{"compound": "TlInS2", "space_group": "I4/mcm", "method": "HSEsol", "calculated energy band gap [eV]": 1.25, "lab value": "TlInS2 (C2/c): band gap 2.2 eV (indirect)"}
{"compound": "AlSbO4", "space_group": "I-4", "method": "HSE06 hybrid DFT", "calculated energy band gap [eV]": 5.07}
{"compound": "Zr2CuAgF11", "space_group": "Cmmm, #65", "method": "r2SCAN meta-GGA", "calculated energy band gap [eV]": 1.32}
{"compound": "LiF", "space_group": "Cmc2_1, #36", "method": "HSE06 hybrid DFT", "calculated energy band gap [eV]": 8.72, "lab value": "LiF (rock salt, Fm-3m): band gap 13.7 eV (mostly low-temperature values)"}
{"compound": "RbNbBr6", "space_group": "C2/c", "method": "DFT (PBE)", "calculated energy band gap [eV]": 1.59}
{"compound": "L10 ZnPd", "method": "DFT-LDA", "calculated energy band gap [eV]": 0.00}
{"compound": "rhombohedral AlLaO3", "space_group": "R-3c, #167", "system": "pressure: 9 GPa", "method": "r2SCAN meta-GGA", "calculated energy band gap [eV]": 4.33, "lab value": "AlLaO3 (R-3c) at ambient pressure: band gap 5.6 eV (single crystal, optical measurement)"}
{"compound": "AlSb", "space_group": "F-43m", "method": "HSE06 hybrid DFT", "calculated energy band gap [eV]": 1.78, "lab value": "band gap 1.63 eV (300 K)"}
{"compound": "ZnSiN2", "space_group": "P3m1", "system": "+1% biaxial strain in the (0001) plane", "method": "HSE06@PBE", "calculated energy band gap [eV]": 2.16}
{"compound": "Ga2AgTe3I", "space_group": "Cm, #8", "method": "r2SCAN meta-GGA", "calculated energy band gap [eV]": 0.86}
{"compound": "AsAlNP", "space_group": "Pmm2, #25", "method": "DFT (PBEsol)", "calculated energy band gap [eV]": 0.00}
{"compound": "SbI2Cl", "space_group": "Immm, #71", "method": "optB88-vdW", "calculated energy band gap [eV]": 0.89}
{"compound": "B3 ZnO", "method": "DFT (PBE)", "calculated energy band gap [eV]": 0.72, "lab value": "band gap 3.27 eV (zinc blende)"}
{"compound": "Zn4KAs3", "space_group": "R-3m, #166", "method": "HSE06 hybrid DFT", "calculated energy band gap [eV]": 0.69}
{"compound": "CsI3", "space_group": "Pnma", "method": "HSE06 hybrid DFT", "calculated energy band gap [eV]": 2.66, "lab value": "band gap 1.79 eV (single crystal)"}
{"compound": "InScAg2S4", "space_group": "R-3m, #166", "method": "r2SCAN+rVV10", "calculated energy band gap [eV]": 0.92}
{"compound": "NbO2Br", "space_group": "Pnma", "method": "HSE06 hybrid DFT", "calculated energy band gap [eV]": 2.72}
{"compound": "AuNa2Sb", "space_group": "Cmcm, #63", "method": "HSE06 hybrid DFT", "calculated energy band gap [eV]": 0.66}
{"compound": "CuPtLa", "space_group": "P-62m, #189", "method": "r2SCAN meta-GGA", "calculated energy band gap [eV]": 0.00}
{"compound": "Pb3Ag3YCa2", "space_group": "P-6m2, #187", "method": "DFT (PBEsol)", "calculated energy band gap [eV]": 0.00}
{"compound": "Tl2PdSe2", "space_group": "Pbam", "method": "HSE06 hybrid DFT", "calculated energy band gap [eV]": 0.10}
{"compound": "AlScBiLaO6", "space_group": "I-4, #82", "method": "WC", "calculated energy band gap [eV]": 2.31}
{"compound": "PaCBr", "space_group": "P4/nmm, #129", "method": "HSE06 hybrid DFT", "calculated energy band gap [eV]": 1.62}
{"compound": "PbLaCuS3", "space_group": "Cmcm", "method": "DD-r2SCANH with spin-orbit coupling", "calculated energy band gap [eV]": 2.26, "lab value": "PbLaCuS3 (orthorhombic): band gap 1.5 eV (single crystal, approximate value)"}